{"compound": "AlSr3HO4", "space_group": "I4/mcm, #140", "method": "the static χ⁽²⁾, static, by perturbation theory", "directional maximum of static d_SHG for like polarizations [pm/V]": 0.00, "static Kurtz–Perry coefficient dKP [pm/V]": 0.00}
{"compound": "Be2C", "space_group": "Fm-3m", "system": "+1.6% uniaxial strain along [111], other dimensions held", "method": "optB86b-vdW", "theoretical minimum direct band gap [eV]": 3.889}
{"compound": "Br3Cl", "space_group": "Pmmn", "method": "r2SCAN+rVV10", "highest Γ-point phonon frequency without LO–TO splitting [cm⁻¹]": 245, "Raman shift of the strongest line from 150 to 450 cm⁻¹ [cm⁻¹]": 180, "Raman efficiency of the most intense line between 150 and 450 cm⁻¹ [10⁻⁹ per cm and steradian]": 4292.0, "combined scattering efficiency of all Raman peaks from 150 to 450 cm⁻¹ (longitudinal optical phonons omitted) [10⁻⁹ per cm and steradian]": 5948.1, "integrated intensity of the strongest Raman peak between 150 and 450 cm⁻¹ relative to the whole spectrum [%]": 66}
{"compound": "Ti2O5C2N2", "space_group": "Cm, #8", "method": "r2SCAN+rVV10", "ρ_calc [g/cm³]": 2.64, "ΔE vs. competing phases [meV/atom]": 747, "energy of cohesion [eV/atom]": 5.76}
{"compound": "TaHfSe", "space_group": "P4/nmm, #129", "method": "r2SCAN+rVV10", "V/N [Å³ per atom]": 20}
{"compound": "InSc2", "space_group": "P63/mmc, #194", "method": "r²SCAN", "site magnetic moment (max.) [μB]": 0.42, "magnetisation μ0M [T]": 0.16, "spin polarization ratio at the Fermi energy (absolute value) [%]": 81}
{"compound": "rhombohedral BTO", "system": "under biaxial strain of +1% in the (0001) plane", "experiment": "unstrained BaTiO3 (R3m): highest zone-centre phonon 522 cm⁻¹ (single crystal, Raman scattering)", "method": "GGA-PBEsol", "remark": "without LO-TO splitting", "ω_max(Γ) [cm⁻¹]": 515}
{"compound": "BiSbCl4", "space_group": "P1", "method": "HSE06", "theoretical minimum vertical gap between the valence and conduction bands [eV]": 2.06}
{"compound": "Sn2Ti5S12", "space_group": "P2/m, #10", "method": "GGA-PBEsol", "magnetization M [μB per atom]": 0.0}
{"compound": "hexagonal cesium magnesium trichloride", "experiment": "band gap 8.5 eV", "method": "r²SCAN", "theoretical energy band gap [eV]": 6.1}
{"compound": "FeCrBr6", "system": "two-dimensional structure, biaxially strained in plane by -1.6%", "method": "GGA-PBEsol", "remark": "not the ground state", "maximum atom-resolved spin moment [μB]": 3.750, "strain energy [meV/atom]": 2.588, "average in-plane stress σ2D (+ tensile, − compressive) [N/m]": -0.597}
{"compound": "V2Co3O10", "space_group": "R-3m, #166", "system": "double counting: following, kelvin: 600", "method": "PBEsol+DMFT at 600 K, paramagnetic", "charge gap of the paramagnetic DMFT solution [eV]": 0.0, "DMFT mass enhancement": 1.5, "Sommerfeld parameter γ per f.u. in dynamical mean-field theory (DMFT) [mJ/(mol K²)]": 45.8, "DMFT long-time local moment along one axis in the paramagnetic state, maximum over sites [μB]": 0.4, "highest DMFT-calculated instantaneous local moment along the quantization axis [μB]": 1.26}